First-principles data

Within B3LYP-D3(BJ), BMe(C(F)F)Cl, 100 °C is found to have a saddle energy on oxide of 0.12 eV and a reaction energy on oxide of -0.57 eV. KIO$_4$ (potassium periodate) (#13) was studied in the RPA on formation and cohesion (on PBEsol's orbitals), where its cohesive energy by the RPA equals 2.59 eV per atom. GdPtSi (#62) was studied in DFT (PBE), where its largest atomic moment equals 6.96 μB, its magnetisation equals 0.00 T, its size of the spin polarisation at Fermi level equals 0.0 % and its lead of parallel spins over the best other order equals -7 meV per magnetic atom. Within DFT (PBEsol), zinc-blende beryllium selenide is found to have an elastic constant C44 of 67.70 GPa, a Poisson's ratio (Hill average) of 0.226, a longitudinal speed of sound in a polycrystal of 5.932 km/s, a transverse speed of sound in a polycrystal of 3.531 km/s and an elastic Debye temperature of 454.3 K. Within DFT (PBE), β-BaZn$_2$P$_2$ is found to have a density of 5.09 g/cm³, an energy above competing phases of 31 meV/atom, a cohesive energy of 2.90 eV/atom and a states at Fermi level of 0.02 per eV per atom. Within r2SCAN meta-GGA, La$_2$GaGe$_2$ (#38) is found to have an energy above competing phases of 10 meV/atom. KBiCdO$_4$ (#10) (spin-paired calculation) was studied in r2SCAN+rVV10, where its density equals 6.77 g/cm³ and its cohesive energy equals 3.52 eV/atom. Within HSE06 hybrid DFT, SbSeBr (F-43m) is found to have a computed least direct gap of 2.06 eV. HfPtSi (#216) was studied in vdW-DF-C09, where its hole mass (harmonic mean over directions) equals 0.454 m_e, its shear modulus (Hill average) equals 71.36 GPa, its Young's modulus (Hill average) equals 189.5 GPa, its elastic constant C11 equals 253.5 GPa and its elastic constant C12 equals 147.9 GPa. Within r2SCAN+rVV10, Ba$_2$H$_2$O (#62) is found to have a density of 4.68 g/cm³, an energy above competing phases of 161 meV/atom and a cohesive energy of 3.76 eV/atom. Within r2SCAN meta-GGA, Sc6BeSbP (P-6) is found to have a volume of 20.6 Å³ per atom. KNbF$_5$ (#15) was studied in r2SCAN meta-GGA, where its density equals 2.79 g/cm³, its energy above competing phases equals 67 meV/atom and its cohesive energy equals 4.92 eV/atom. Rb3AsTe4 (I-43m) was studied in r2SCAN+rVV10, where its density equals 4.31 g/cm³, its energy above competing phases equals 71 meV/atom and its cohesive energy equals 2.68 eV/atom. Within r2SCAN meta-GGA, LaSb$_2$O$_4$Cl (#123) is found to have a density of 5.98 g/cm³, an energy above competing phases of 96 meV/atom and a cohesive energy of 4.83 eV/atom. Within HSE06 hybrid DFT, SrCaAg$_2$P$_2$ (#58) is found to have a computed least direct gap of 0.77 eV, a density of 5.04 g/cm³ and an energy above competing phases of 24 meV/atom. SrLaAlO$_4$ (strontium lanthanum aluminate) (#107) was studied in r2SCAN, of the electrons alone, at long wavelengths, where its refractive index equals 2.002 and its birefringence equals 0.016. In the lab, SrLaAlO4 (alloy, I4/mmm) shows a refractive index of 1.996 (along c, ellipsometry at 488 nm). Within PET-OMat-S (machine-learned potential), NiPtAl (#107) is found to have a formation energy of -0.64 eV per atom. Hf2Tc3Ir (P63/mmc) was studied in r2SCAN meta-GGA, where its share of sunlight that a flat surface absorbs equals 37 %, its plasmonic quality −ε1/ε2 at 450 nm equals 0.16, its reflectance at 450 nm equals 59 % and its contrast of the reflectance between polarisations at 450 nm equals 10 points. Within r2SCAN meta-GGA, WBeB$_4$ (#187) is found to have a volume of 8.0 Å³ per atom. Within r2SCAN+U fit to orders, Monte Carlo, trirutile LiNiFeF$_6$ (#102) (transition: Curie) is found to have a Curie temperature by the fit to orders of 76 K. Within r2SCAN meta-GGA, Co2ReSn (Fm-3m, No. 225) is found to have a density of 12.48 g/cm³, an energy above competing phases of 285 meV/atom, a cohesive energy of 4.78 eV/atom and a states at Fermi level of 0.28 per eV per atom. Within r2SCAN meta-GGA, YCoGa$_3$Ge (#107) is found to have a density of 6.90 g/cm³, a cohesive energy of 4.02 eV/atom and a states at Fermi level of 0.25 per eV per atom. Within r2SCAN meta-GGA, Ti$_3$Ta$_3$Ru$_4$Cu$_2$ (#164) (+1.2% (0001) biaxial strain) is found to have a computed band gap of 0.00 eV. Within rev-vdW-DF2, ZrS$_3$ (zirconium trisulfide) (#11) is found to have a volume of 20.7 Å³ per atom. Within r2SCAN meta-GGA, VNi$_3$Al$_2$ (#164) is found to have a net magnetic moment of 0.00 μB per atom. stannite Cu2HgSnTe4 (element: Cu) was studied in r2SCAN meta-GGA, where its lowest frequency by r2SCAN among the optical phonons at the zone's centre and the waves that double the cell equals 28 cm⁻¹. ThTe2I2 (C2/m) was studied in r2SCAN+D4, where its formation energy equals -1.18 eV per atom. Within r2SCAN+rVV10, Ca$_3$C$_6$ICl$_5$ (#160) is found to have a bulk modulus of 43 GPa. W$_3$Mo (#123) was studied in r2SCAN meta-GGA, where its resistivity from phonons at 300 K (in the basal plane) equals 5.454 μΩ cm, its resistivity from phonons at 300 K (along c) equals 5.444 μΩ cm, its electron-phonon coupling constant λ equals 0.297 and its electrons' mean free path at 300 K equals 16.44 nm. KSnP (#186) was studied in the Wannier-Mott model (on r2SCAN's masses and permittivity), where its radius of the exciton by the Wannier-Mott model equals 37.5 Å and its binding energy of the exciton by the Wannier-Mott model equals 0.025 eV. Within r2SCAN meta-GGA, IrSn4 (P3121) is found to have a net magnetic moment of 0.00 μB per atom. Within DFT (PBE), LaSBr (lanthanum sulfide bromide) (#129) (remark: without LO-TO splitting) is found to have a highest zone-center phonon frequency of 272 cm⁻¹.